formula & space group & system & method & remark & result & experiment \\
\hline
IrMnSiTi & F-43m & - & DFT-r2SCAN & - & linear pressure coefficient of E$_g$ -5.5 meV/GPa; computed band-gap deformation potential dE_g/d ln V 1.43 eV; computed derivative of the smallest direct gap with respect to ln V 1.75 eV; bulk modulus of elasticity 258 GPa & - \\
C$_5$H$_6$O$_3$ & P2$_1$2$_1$2$_1$ & - & r2SCAN+rVV10 & - & distance between the nearest carbon and hydrogen atoms 1.09 Å; distance between the nearest carbon and oxygen atoms 1.20 Å & - \\
Nb$_{12}$SnZn$_3$ & Pmmm & - & DFT-r2SCAN & - & color coordinate L* 82; CIELAB a* (+ red, − green) 3; colour coordinate b* 3; CIE 1976 a,b chroma 4 & - \\
CaPt$_2$Si$_2$ & I4/mmm & - & DFT-r2SCAN & - & abs. cross section per particle volume (small sphere in water, 400–700 nm) 31 μm²/μm³; abs. cross section per particle volume (small sphere in water, 700–1350 nm) 5.0 μm²/μm³ & - \\
B$_4$Li$_2$Ti & R-3m & - & DFT-r2SCAN & - & atomic volume 10.4 Å^3/atom & - \\
orthorhombic HfO$_3$Sr & Pnma & - & PBE0 & - & computed energy gap 6.62 eV & HfO3Sr (Pnma): band gap 6.1 eV (film, spectroscopic ellipsometry) \\
chalcopyrite As$_2$GeMg & - & - & DFT-r2SCAN & signs depend on the cell's orientation & piezo coefficient d14 1.4 pC/N; piezo coefficient d36 1.8 pC/N & - \\
amorphous Si$_{0.64}$B$_{0.26}$La$_{0.1}$O$_{1.82}$ & - & - & r2SCAN+rVV10 & a learned potential made the glass & dens. 2.633 g/cm^3; elastic modulus 48.816 GPa; average number of nearest neighbors per cation 3.962; mean bond distance 1.710 Å; ΔE$_f$ -2.935 eV/atom & - \\
AsN$_5$Sc$_6$ & P31m & - & DFT-PBEsol & - & atomic volume 15.4 Å^3/atom & - \\
GaS$_3$Y & Ama2 & fluorine substituting for sulfur ($\mathrm{F_{S}}$), site 4b at 0.25 0.39 0.71 & r2SCAN+rVV10 with HSE06 band edges & - & zero-phonon line energy E$_{ZPL}$ for capture of a hole by the defect with charge 0 1.88 eV; Franck–Condon relaxation energy on hole trapping by the 0 charge state 0.92 eV; mean phonon energy of the q → q + 1 hole-capture transition with q = 0 29 meV; lower bound on the HR factor for hole capture at charge 0 32.1; classical NMP hole-capture barrier (initial charge state 0) 0.25 eV; vertical emission energy for radiative hole capture by the 0 state 0.96 eV & - \\
zinc-blende SeZn & - & titanium interstitial migration, q=+1, unpaired electrons: 3 & RPA+ on HSE06's orbitals & The search reached its limit of time before it had tried every likely hop, so a lower path is likelier than usual; If the spin changes on the way, to 1 unpaired electrons, the barrier in r2SCAN could be as low as 1.28 eV; In earlier runs, with structures that HSE06 relaxed itself, its barrier was 1.68 eV, so r2SCAN's may not suit this or the later methods; this method missed its lab check & migration energy for three-dimensional diffusion 1.47 eV & - \\
O$_3$PdSr & P6$_3$mc & - & r2SCAN+D3(BJ) & - & average high-frequency dielectric constant 5.334; directionally averaged long-wavelength refractive index 2.309 & - \\